Computed values

At the r2SCAN level, Mo$_5$B$_2$P (I4/mcm, No. 140) shows an electrical resistivity along the a axis at 300 K of 49 μΩ cm and a resistivity ρ$_c$ at T = 300 K of 48 μΩ cm.
According to optPBE-vdW, Zr$_3$S$_3$SeTe$_2$ (Cm, No. 8) ((001) biaxial strain, ε = -1.5%) has an atomic volume of 26.8 Å³/atom.
According to r2SCAN shifted to the HSE06 gap, Sr$_6$Sn$_2$O (P2$_1$/c, No. 14) has a computed absorption onset energy minus bandgap of 0.25 eV, a direct absorption edge (α = 10 μm⁻¹) of 1.07 eV, an α$_{dir}$(589 nm) of 42 per μm and a limiting efficiency of a 0.5-micrometre-thick solar cell based on the direct absorption spectrum of 11.7 %.
At the r2SCAN level, Ca$_4$MnN$_4$ (P$\bar{1}$, No. 2) shows a convex hull distance ΔE$_{hull}$ of 73 meV atom⁻¹, a cohesive energy per atom of 4.37 eV/atom and a theoretical density of 3.36 g/cm³.
At the r2SCAN level, Y$_2$Zn$_3$Ge (Fmmm, No. 69) shows a Ge-site V$_{zz}$ of 0.82 ×10²¹ V/m², a quadrupole asymmetry parameter for germanium of 0.18, a Ge quadrupolar coupling magnitude of 3.87 MHz and a frequency of the uppermost Ge NQR line of 0.644 MHz.
According to r2SCAN+rVV10 with HSE06 band edges, Zr$_5$Ge$_3$(10$\bar{1}$0) (P6$_3$/mcm) on a CaZrO$_3$(100) (Pnma) substrate (remark: this method failed a lab check: a barrier's change between two metals on one substrate) has an n-type barrier height of 1.06 eV and a p-type barrier height of 4.58 eV.
At the r2SCAN+U+rVV10 level, RbBiMnCl$_6$ (P$\bar{3}$1c, No. 163) shows a formation enthalpy of -1.57 eV/atom.
According to r2SCAN-L, Sr$_2$LaYAg$_2$Se$_6$ (Cm, No. 8) (remark: doubtful: it includes the strain energy of another functional's geometry) has a formation enthalpy of -1.67 eV/atom.
According to r2SCAN+rVV10, ReBrCl3 (C2/m) has a magnetization M of 0.00 μB/atom.
At the r2SCAN with spin–orbit coupling level, Ti$_6$Co$_5$Ga (Immm, No. 71) shows a total spin magnetisation (μ₀M_spin) of 0.37 T.
According to r2SCAN, Cu$_2$AuInS$_4$ (I$\bar{4}$2m, No. 121) has a frequency of the highest phonon mode of 325 cm^-1, a phonon band centre of 183 cm^-1, a first-moment Debye temperature of 351 K, a largest phonon DOS gap of 80 cm^-1, a zero-point energy of 34.0 meV atom⁻¹ and a specific isochoric heat capacity c$_v$ at T = 298 K of 0.324 J/(g K).
At the r2SCANh level, CaZnO$_2$ (Pnma, No. 62) shows a computed E$_g$ of 3.56 eV.
At the PET-OMat-S+D3(BJ) (machine-learned potential) level, thiourea (CH$_4$N$_2$S) phase VI (P = 6 GPa) shows an atomic volume of 8.2 Å³/atom.
According to r2SCAN+U, the (100) surface of double perovskite Ba2NiMoO6 (Fm-3m) (ending in half a plane of Ba over O) has a Ni magnetic moment (topmost sites, within atomic spheres) of 1.65 μB.
According to r2SCAN, Ti4FePd3 (P4/mmm) has an atomic volume of 15.0 Å³/atom.
According to r2SCAN+rVV10, Ba$_2$HBr$_2$F (P$\bar{4}$m2, No. 115) (calculated at 300 K) has a heat-carrier mean free path (median) of 17 nm, a κ-weighted median phonon speed of 1.7 km s⁻¹ and a τ$_{median}$ of heat-conducting phonons of 11 ps.
According to r2SCAN, VAu (I4$_1$/amd, No. 141) has a theoretical density of 12.81 g/cm³, a cohesive energy per atom of 4.13 eV/atom and a DOS at E$_F$ of 0.593 per eV per atom.
At the r2SCAN+rVV10 level, ZrTi$_4$Te$_8$ (R$\bar{3}$m, No. 166) shows a N_4d(E$_F$) of Zr in states/(eV·Zr atom) of 0.67, a N_3d(E$_F$) of Ti in states/(eV·Ti atom) of 0.99, a N_5s(E$_F$) of Te in states/(eV·Te atom) of 0.005 and a N_5p(E$_F$) of Te in states/(eV·Te atom) of 0.10.
At the HSE06 level, a fluorine atom occupying a tellurium lattice site in Cd$_4$Te$_3$S (Pmm2, No. 25) (direct coordinates 0.5 0 0.27, Wyckoff symbol 1c) shows a (+/0) charge transition level above the VBM of 1.34 eV and a (+/0) charge transition level below the CBM of 0.01 eV.
According to r2SCAN, Mg2Ir3Al9 (Cmcm) has a mean ε2 over 800–2500 nm (interband only, no Drude term) of 36.
At the r2SCAN+rVV10 level, CeYbSe$_3$ (Cmcm, No. 63) shows a formation enthalpy of -2.08 eV/atom.
According to r2SCAN, Ta(PO$_4$)$_2$ (Pnma, No. 62) has an electron effective mass along [010] of 1.0 m0.
At the r2SCAN level, WMoO$_4$ (P$\bar{1}$, No. 2) shows a max. atomic moment of 0.50 μB, a saturation magnetization of 0.00 T and a modulus of the electron spin polarization P(E$_F$) of 0.00 %.
According to PBEsol, CaCo$_2$SiGa (I4mm, No. 107) has an incompressibility of 107 GPa.
At the r2SCAN+rVV10 level, NaMgPdAgSb$_2$ (R3m, No. 160) shows a plasma energy (minimum over polarisation directions) of 4.81 eV, a ratio of the two largest principal plasma energies (smaller/larger) of 1, a solar-weighted absorptance of a planar surface of 38 %, a visible light transmission (VLT) at 10 nm film thickness of 86 %, a negative of the ratio of the real to the imaginary part of the permittivity at 633 nm of 1.85 and a reflectivity R(λ = 633 nm) of 67 %.
In the lab, ZnCoFe4O8 (alloy, Fd-3m) shows a band gap of 1.31 eV (diffuse reflectance). According to HSE06, ZnCoFe$_4$O$_8$ (R3m, No. 160) has a computed E$_g$ of 2.09 eV.
At the r2SCAN level, Nd$_4$Mg$_3$Co$_2$ (P2/m, No. 10) shows an incompressibility of 41 GPa.
At the r2SCAN+rVV10 level, In$_4$Se$_3$S$_2$ (C2/m, No. 12) shows a N_5s(E$_F$) of In in states/(eV·In atom) of 0.21, a N_5p(E$_F$) of In in states/(eV·In atom) of 0.083, a N_4p(E$_F$) of Se in states/(eV·Se atom) of 0.13 and a N_3p(E$_F$) of S in states/(eV·S atom) of 0.14.
According to r2SCAN+rVV10, YPt$_2$(100) (Fd$\bar{3}$m) on BeAl$_2$O$_4$(101) (Pnma) has a shortest interatomic distance across the interface of 2.18 Å and an interface dipole potential of 0.06 eV.
At the r2SCAN+rVV10 level, C$_{12}$H$_{14}$Cu$_3$I$_3$N$_4$S (P$\bar{1}$, No. 2) shows a S-site V$_{zz}$ of -23.7 ×10²¹ V/m², a quadrupole asymmetry parameter for sulfur of 0.62, a S quadrupolar coupling magnitude of 39.8 MHz and a frequency of the uppermost S NQR line of 21.1 MHz.
At the r2SCAN+rVV10 level, Cu$_2$ZnSnTe$_2$Se$_2$ (Fmm2, No. 42) shows an atomic volume of 25.4 Å³/atom.
According to r2SCAN, GaAlSb$_2$ (P$\bar{4}$m2, No. 115) has a fixed-lattice el-ph contribution to dE_g/dT at 300 K of -0.28 meV/K, a constant-volume zero-point band-gap renormalisation of -31 meV and an electron-phonon renormalization of the band gap at 300 K (fixed lattice) of -95 meV.